DFT results

When AgAlSnTe4 in I-4 is calculated with r²SCAN+rVV10, the ΔE_hull is 8 meV atom⁻¹, the crystal binding energy relative to isolated atoms is 3.22 eV per atom, the mass density is 5.50 g/cm3 and the DFT+SOC formation energy is -0.297 eV per atom.
We ran r²SCAN+rVV10 on BiCdInS4 in Imma and found that its ΔE_hull is 39 meV atom⁻¹, its crystal binding energy relative to isolated atoms is 3.34 eV per atom, its mass density is 5.40 g/cm3 and its DFT+SOC formation energy is -0.594 eV per atom.
We ran r²SCAN on orthorhombic Mg2TcO4 (magnesium technetium oxide) in Imm2 and found that its ΔE_hull is 0.0 meV atom⁻¹, its crystal binding energy relative to isolated atoms is 5.43 eV per atom and its mass density is 4.59 g/cm3.
We ran r²SCAN+rVV10 on triclinic C22H20N2O3 in P1 and found that its ΔE_hull is 289 meV atom⁻¹, its crystal binding energy relative to isolated atoms is 5.02 eV per atom and its mass density is 1.37 g/cm3.
We ran r²SCAN+U on Sr2FeRuO6 in Fm-3m and found that its ΔE_hull is 0.0 meV atom⁻¹ and its mass density is 5.87 g/cm3.
We ran r²SCAN on orthorhombic CsNbB2O6 in Pmn21 and found that its ΔE_hull is 0.0 meV atom⁻¹, its crystal binding energy relative to isolated atoms is 6.37 eV per atom and its mass density is 3.86 g/cm3.
We ran r²SCAN on Li2MgTi9O20 in Pm and found that its ΔE_hull is 1 meV atom⁻¹, its crystal binding energy relative to isolated atoms is 6.47 eV per atom and its mass density is 3.64 g/cm3.
We ran r²SCAN on Rb2Cu2TiS4 in P42/mcm and found that its ΔE_hull is 0.0 meV atom⁻¹, its crystal binding energy relative to isolated atoms is 4.11 eV per atom and its mass density is 3.79 g/cm3.
We ran r²SCAN on orthorhombic NaTaO3 in Pnma and found that its ΔE_hull is 0.0 meV atom⁻¹, its crystal binding energy relative to isolated atoms is 6.41 eV per atom, its mass density is 7.15 g/cm3 and its DFT+SOC formation energy is -2.895 eV per atom. As measured, it has a density of 7.127 g/cm³ (single crystal) and a formation enthalpy of -1378 kJ/mol (orthorhombic perovskite, powder, 298 K, oxide melt solution calorimetry with thermochemical cycle).
We ran r²SCAN+rVV10 on monoclinic MgCdTe2 (magnesium cadmium telluride) in Pm and found that its ΔE_hull is 71 meV atom⁻¹, its crystal binding energy relative to isolated atoms is 2.74 eV per atom, its mass density is 4.76 g/cm3 and its DFT+SOC formation energy is -0.694 eV per atom.
When cubic BaGe2S5 in Fd-3m is calculated with r²SCAN+rVV10, the ΔE_hull is 0.0 meV atom⁻¹, the crystal binding energy relative to isolated atoms is 4.22 eV per atom and the mass density is 3.53 g/cm3. Measurements on BaGe2S5 (Fd-3m) find a density of 3.55 g/cm³ (cubic, calculated from X-ray cell).
We ran r²SCAN+rVV10 on monoclinic BaCa2SnI8 (barium calcium tin iodide) in P2/m and found that its ΔE_hull is 67 meV atom⁻¹, its crystal binding energy relative to isolated atoms is 3.32 eV per atom, its mass density is 4.28 g/cm3 and its DFT+SOC formation energy is -1.494 eV per atom.
We ran r²SCAN+U+rVV10 on triclinic RbFe2AuBr8 (rubidium iron gold bromide) in P-1 and found that its ΔE_hull is 89 meV atom⁻¹, its mass density is 4.51 g/cm3 and its DFT+SOC formation energy is -0.748 eV per atom.
When tetragonal Ag(BF4)Cl in P4/nmm is calculated with r²SCAN, the ΔE_hull is 49 meV atom⁻¹, the crystal binding energy relative to isolated atoms is 4.11 eV per atom and the mass density is 3.40 g/cm3.
When NiPd2O2(SeO4) in C2/c is calculated with r²SCAN+U, the ΔE_hull is 116 meV atom⁻¹ and the mass density is 6.53 g/cm3.
We ran r²SCAN on orthorhombic Li2NbCl6 (lithium niobium chloride) in Pnnm and found that its ΔE_hull is 22 meV atom⁻¹, its crystal binding energy relative to isolated atoms is 3.69 eV per atom and its mass density is 2.64 g/cm3.